Computed values

Within r2SCAN, CaBi₆O₄(AsO₄)₄ (P1̄, No. 2) is found to have a cell volume per atom of 14.4 A^3/atom.

Within r2SCAN, CsCl-type LaTl (Pm-3m) is found to have a cell volume per atom of 31.5 A^3/atom. As measured, it has a volume of 30.49 Å³/atom (diffraction).

Within r2SCAN, Sn3Ge4Si3 (Imm2) (+0.75% biaxial strain in the (001) plane) is found to have a cell volume per atom of 25.6 A^3/atom.

Within r2SCAN, LiBC (P63/mmc) is found to have a cell volume per atom of 7.6 A^3/atom.

CuBiTiS₄ (Imma, No. 74) was studied in PBEsol, where its cell volume per atom equals 20.1 A^3/atom.

Within r2SCAN+rVV10, CaLa₂Se₄ (I4̄2d, No. 122) is found to have a cell volume per atom of 26.1 A^3/atom.

YCu₂Sn₂ (P4/nmm, No. 129) was studied in r2SCAN, where its cell volume per atom equals 20.2 A^3/atom.

fcc Pb was studied in BEEF-vdW, where its cell volume per atom equals 33.3 A^3/atom. Experimentally, it has a volume of 30.32 Å³/atom (diffraction).

Ti₂TaMn (I4/mmm, No. 139) was studied in PET-OMat-S (machine-learned potential), where its cell volume per atom equals 15.6 A^3/atom.

Ga₅P₃Se₃ (Pmm2, No. 25) was studied in HSEsol, where its cell volume per atom equals 21.8 A^3/atom.

NaSb3O4Cl2 (Amm2) was studied in r2SCAN, where its cell volume per atom equals 17.0 A^3/atom.

Within r2SCAN, HfCo₂B₂ (I4/mmm, No. 139) is found to have a cell volume per atom of 10.0 A^3/atom.

Ti₃Ga₂Al (C2/c, No. 15) was studied in r2SCAN, where its cell volume per atom equals 15.8 A^3/atom.

Within MEAM (force field), Mn3CoNi4 (P4/mmm) (+3% biaxial strain in the (001) plane) is found to have a cell volume per atom of 11.8 A^3/atom.

Within r2SCAN+U, Ca₂CrVO₇ (Cm, No. 8) is found to have a cell volume per atom of 14.6 A^3/atom.

Within PBEsol, Mg₄CuAu₂Ge (C2/m, No. 12) is found to have a cell volume per atom of 17.0 A^3/atom.

Ag2ZnSi2 (C2/m) was studied in mBEEF, where its cell volume per atom equals 17.7 A^3/atom.

Within r2SCAN, La5Bi2O12 (C2/m) is found to have a cell volume per atom of 16.7 A^3/atom.

UNi₄Pt (F4̄3m, No. 216) was studied in r2SCAN, where its cell volume per atom equals 13.2 A^3/atom.

Mg₃MnPd₁₂ (P4/mmm, No. 123) was studied in r2SCAN, where its cell volume per atom equals 15.1 A^3/atom.

SrHfO₃ (Pnma, No. 62) was studied in r2SCAN0, where its cell volume per atom equals 13.5 A^3/atom.

SrYNi2P2 (P63/mmc) was studied in r2SCAN, where its cell volume per atom equals 18.3 A^3/atom.

Within B3LYP, Ba₂ZrON₂ (P4/nmm, No. 129) is found to have a cell volume per atom of 20.1 A^3/atom.

Within r2SCAN, Li3TaO4 (C2/m) (+2% biaxial strain in the (001) plane) is found to have a cell volume per atom of 9.6 A^3/atom. In experiments on unstrained Li3TaO4 (C2/c), the volume is 9.39 Å³/atom (diffraction).